Computed values

## TiPt$_{9}$Al$_{2}$ [No. 123]
DFT-r2SCAN results
reflectance at a wavelength of 450 nm: 63 %
reflectance at a wavelength of 550 nm: 63 %
reflectance at a wavelength of 633 nm: 61 %
reflectance at a wavelength of 650 nm: 60 %

## Cr$_{4}$Mn$_{6}$AlIn [No. 123], 1 + 1 superlattice
MS2 results
remark: doubtful: it includes the strain energy of another functional's geometry
E$_{f}$: 0.04 eV/atom

## Mg$_{2}$Au$_{3}$Ag$_{4}$ [No. 12], neutral Au-on-Mg antisite (AuMg), 36-atom cell
DFT-r2SCAN results
mean radial displacement of the defect's first coordination shell (positive outward): 0.011 Å
largest displacement of a host atom: 0.052 Å

## ZnCo$_{2}$F$_{6}$ [No. 136], (100)-oriented surface
DFT-r2SCAN results
E$_{surf}$: 0.73 J m-2

## TiWSi$_{2}$O$_{8}$ [No. 44]
DFT-PBEsol results
remark: doubtful: two programs disagree under PBEsol
average DOS within approximately ±0.4 eV of the Fermi level: 0.289 states/eV per atom

## CaAg4ZnIn2 [R-3m]
DFT-r2SCAN results
optical dielectric constant (real part, 633 nm): -13
imaginary part of the dielectric constant at a wavelength of 633 nm: 17

## rocksalt CeSb, (100)-oriented surface, outermost layer CeSb, subsurface CeSb
r2SCAN+rVV10 results
work function: 3.77 eV

## SrCuV2O7 [Pnma]
r2SCAN+U results
cell volume per atom: 13.3 Å^3/atom
lab value: volume 13.35 Å³/atom (diffraction)

## IrSnP [Pmn21]
DFT-HSE06 results
cell volume per atom: 17.8 Å^3/atom

## Th$_{2}$NBiO [No. 119], C replacing N (CN), 1 in 5
DFT-r2SCAN results
lattice constant a: 4.087 Å
cell length c: 13.20 Å
average bond length at the dopant site (4 nearest neighbors): 2.363 Å
ΔV$_{atom}$/V$_{atom}$: 1.448 %

## BiSAt [No. 11], +4.5% uniaxial strain along [100]
DFT (LDA) results
lowest ω$_{opt}$(Γ) (< 0 if imaginary): 33.87 1/cm

## Lu$_{2}$Pb$_{2}$O$_{7}$ [No. 227], at 4 GPa
DFT-r2SCAN results
lattice constant a: 10.50 Å
calculated density: 10.06 g/cm3
mean nearest-neighbor separation: 2.177 Å
mean bond length between the Pb site and its 6 nearest neighbours: 2.140 Å

## Sr$_{3}$Au$_{2}$Ge$_{4}$ [No. 12]
DFT-r2SCAN results
product of resistivity and electron mean free path along the least favourable axis: 74.9 ×10⁻¹⁶ Ω m²

## In$_{3}$GaAs$_{3}$Sb [No. 6], -0.75% uniaxial strain along [001]
DFT-PBEsol results
lowest ω$_{opt}$(Γ) (< 0 if imaginary): 30.90 1/cm

## K$_{2}$Zr$_{2}$O$_{5}$ [No. 52]
DFT-r2SCAN results
C$_{44}$: 56.8 GPa
C$_{55}$: 35.3 GPa
C$_{66}$: 37.5 GPa

## LaScTl₂Se₄ [No. 10]
TPSSh results
theoretical largest eigenvalue gap in the neighborhood of the Fermi level: 1.475 eV
theoretical E$_{LUMO}$ − E$_{HOMO}$: 1.475 eV

## rocksalt LaO [No. 225], (100)-oriented surface
DFT-r2SCAN results
remark: on (100), next to La
dissociation barrier of adsorbed NH$_{3}$ (r2SCAN): 1.15 eV
ΔE‡_diss from NH$_{3}$(g) (r²SCAN): 0.44 eV
E$_{FS}$(NH$_{3}$ dissociation, adjacent fragments, r²SCAN): -1.44 eV
E$_{TS}$(NH$_{3}$ dissociation, r²SCAN): 0.443 eV

## Ag$_{6}$W$_{3}$O$_{8}$(TeO$_{3}$)$_{4}$ [No. 15], Te-on-W antisite (TeW), site 8f at 0.16 0.31 0.34
r2SCAN with HSE06 band edges results
(0/2-) defect level above the top of the valence band: 2.17 eV
(0/2-) defect level below the bottom of the conduction band: 1.72 eV

## MoZn$_{3}$ [No. 221]
DFT-r2SCAN results
free-carrier plasma frequency: 4.02 eV
square root of the mean-square Fermi velocity: 6.19 ×10⁵ m/s
ρ·λ: 20.8 ×10⁻¹⁶ Ω m²

## ZrSiS [P4/nmm]
rVV10 results
remark: without LO-TO splitting
highest phonon wavenumber at q = 0 (without LO–TO splitting): 334 1/cm
lab value: highest zone-centre phonon 347 cm⁻¹ (tetragonal PbFCl-type, single crystal, 300 K, Raman spectroscopy)

## Y$_{2}$TiSnO$_{7}$ [No. 74]
DFT-r2SCAN results
C$_{11}$: 315 GPa
C$_{12}$: 132 GPa
C$_{13}$: 107 GPa
C$_{22}$: 356 GPa
C$_{23}$: 127 GPa
C$_{33}$: 344 GPa

## As$_{2}$TeSe$_{2}$ [No. 166], mobile electrons
r2SCAN + SOC results
remark: The undoped crystal's own electrons and holes change the coefficient by 10 μV/K or more up to 10¹⁹ per cm³ at 600 K and up to 10¹⁹ at 900 K, and the second set's often at heavier doping and lower temperature too. Those values hang on the gap, and on giving electrons and holes the same relaxation time. r2SCAN usually makes a gap too narrow. HSE06 gives these bands a gap of 0.52 eV
maximum PF/τ at 300 K: 15 ×10¹⁰ W/(m K² s)
maximum PF/τ at 600 K: 44 ×10¹⁰ W/(m K² s)
maximum PF/τ at 900 K: 86 ×10¹⁰ W/(m K² s)

## Sr$_{2}$CaPd$_{6}$PtB$_{2}$ [No. 166]
DFT-r2SCAN results
EFG V$_{zz}$ (Sr): -1.14 ×10²¹ V/m²
η of the EFG at Sr: 0.00
Sr NQCC (absolute value): 8.38 MHz
max. NQR freq. (Sr): 1.40 MHz
EFG V$_{zz}$ (Ca): 3.92 ×10²¹ V/m²
η of the EFG at Ca: 0.00

## a-Bi$_{0.63}$Al$_{0.24}$Zn$_{0.13}$O$_{1.435}$
r2SCAN+rVV10 results
remark: a learned potential made the glass
c$_{v}$ (harmonic, 500 K): 0.326 J/(g K)
c$_{v}$ (harmonic, 600 K): 0.335 J/(g K)